DFT results

Ba4YRe2O12 (R-3m); r2SCAN; energy above the convex hull: 0.0 meV/atom; energy of cohesion: 6.02 eV atom⁻¹; DOS at the Fermi level: 0.28 per eV per atom; unrenormalized Sommerfeld coefficient γ0: 12.3 mJ/(mol K²); theoretical density: 7.21 g/cc; ΔEf with SOC: -2.779 eV atom⁻¹
trigonal Co₇Ni₂Cu intermetallic (#156), -3.6% strain applied along the [0001] axis; PBEsol+DMFT; Sommerfeld coefficient: 135.4 mJ/(mol K²)
MoRu (P-6m2); PBEsol+DMFT; Sommerfeld coefficient: 4.816 mJ/(mol K²)
trigonal Hf₃Zr₆Ti₃Fe₂Se₄ (#157), at 3 GPa; PBEsol+DMFT; Sommerfeld coefficient: 39.37 mJ/(mol K²)
bcc elemental silver (Ag); r2SCAN; energy above the convex hull: 30 meV/atom; energy of cohesion: 2.84 eV atom⁻¹; DOS at the Fermi level: 0.27 per eV per atom; unrenormalized Sommerfeld coefficient γ0: 0.64 mJ/(mol K²); theoretical density: 10.29 g/cc; vs experimental value: Ag (Fm-3m): Sommerfeld coefficient 0.64 mJ/(mol K²) (below 3 K, from the heat capacity); Ag (cubic close-packed, Fm-3m): density 10.5 g/cm³; Ag (fcc, Fm-3m): cohesive energy 2.97 eV per atom
orthorhombic TiWCo₅RuAl₄ (#47); PBEsol+DMFT; Sommerfeld coefficient: 42.18 mJ/(mol K²)
orthorhombic magnesium hafnium nitride (MgHf₃N) (#63); r2SCAN; energy above the convex hull: 99 meV/atom; energy of cohesion: 5.86 eV atom⁻¹; DOS at the Fermi level: 0.52 per eV per atom; unrenormalized Sommerfeld coefficient γ0: 6.15 mJ/(mol K²); theoretical density: 10.73 g/cc; ΔEf with SOC: -0.744 eV atom⁻¹
rhombohedral titanium silicide (Ti₅Si) (#155); r2SCAN; energy above the convex hull: 53 meV/atom; energy of cohesion: 4.99 eV atom⁻¹; DOS at the Fermi level: 0.73 per eV per atom; unrenormalized Sommerfeld coefficient γ0: 10.32 mJ/(mol K²); theoretical density: 4.58 g/cc
tetragonal zinc beryllium oxide (ZnBeO₂) (#122); r2SCAN, harmonic, at constant volume; r²SCAN-calculated harmonic lattice heat capacity Cv at 298 K: 65.6 J/(mol K)
orthorhombic yttrium bismuth ruthenium oxide (YBi₂RuO₈) (#65); r2SCAN; energy above the convex hull: 97 meV/atom; energy of cohesion: 4.75 eV atom⁻¹; DOS at the Fermi level: 0.11 per eV per atom; unrenormalized Sommerfeld coefficient γ0: 3.2 mJ/(mol K²); theoretical density: 7.37 g/cc; ΔEf with SOC: -1.525 eV atom⁻¹
wurtzite-stannite Cu₂HgSiS₄; r2SCAN; isochoric heat capacity CV at T = 50 K: 56.8 J/(mol K); isochoric heat capacity CV at T = 100 K: 105.6 J/(mol K); isochoric heat capacity CV at T = 200 K: 157.6 J/(mol K); isochoric heat capacity CV at T = 298 K: 177.6 J/(mol K); isochoric heat capacity CV at T = 600 K: 193.6 J/(mol K); isochoric heat capacity CV at T = 1000 K: 197.6 J/(mol K)
tetragonal In₁₅GaBi₄ intermetallic (#123); r2SCAN+rVV10; energy above the convex hull: 57 meV/atom; energy of cohesion: 2.60 eV atom⁻¹; DOS at the Fermi level: 0.45 per eV per atom; unrenormalized Sommerfeld coefficient γ0: 21.4 mJ/(mol K²); theoretical density: 8.11 g/cc; ΔEf with SOC: 0.039 eV atom⁻¹
rhombohedral Li₅Sn₂ intermetallic (#166); r2SCAN; energy above the convex hull: 0.0 meV/atom; energy of cohesion: 2.49 eV atom⁻¹; DOS at the Fermi level: 0.15 per eV per atom; unrenormalized Sommerfeld coefficient γ0: 2.52 mJ/(mol K²); theoretical density: 3.58 g/cc; ΔEf with SOC: -0.437 eV atom⁻¹; vs experimental value: density 3.56 g/cm³, formation enthalpy -282 kJ/mol (δ)
tetragonal holmium cobalt indium germanide (Ho₇Co₄InGe₁₂) (#83); r2SCAN; energy above the convex hull: 0.0 meV/atom; DOS at the Fermi level: 0.42 per eV per atom; unrenormalized Sommerfeld coefficient γ0: 23.8 mJ/(mol K²); theoretical density: 8.98 g/cc
K2Mn3Cl8 (C2/m); r2SCAN+U+rVV10; S_vib at 50 K: 61 J/(mol K); S_vib at 100 K: 176 J/(mol K); S_vib at 200 K: 356 J/(mol K); S_vib at 298 K: 476 J/(mol K); S_vib at 600 K: 697 J/(mol K); S_vib at 1000 K: 862 J/(mol K)
trigonal magnesium lanthanum copper phosphide (MgLaCuP₂) (#156); r2SCAN; minimum optical phonon frequency ω_min at the Γ point (imaginary modes negative): 102.6 cm^-1; direction-averaged CLTE at 300 K: 13.72 ppm/°C; CTE perpendicular to c at 300 K: 13.78 ppm/°C; linear thermal expansivity along c at 300 K: 13.61 ppm/°C; Gruneisen gamma at 300 K: 1.808; isobaric heat capacity Cp at T = 300 K: 116.70 J/(mol K)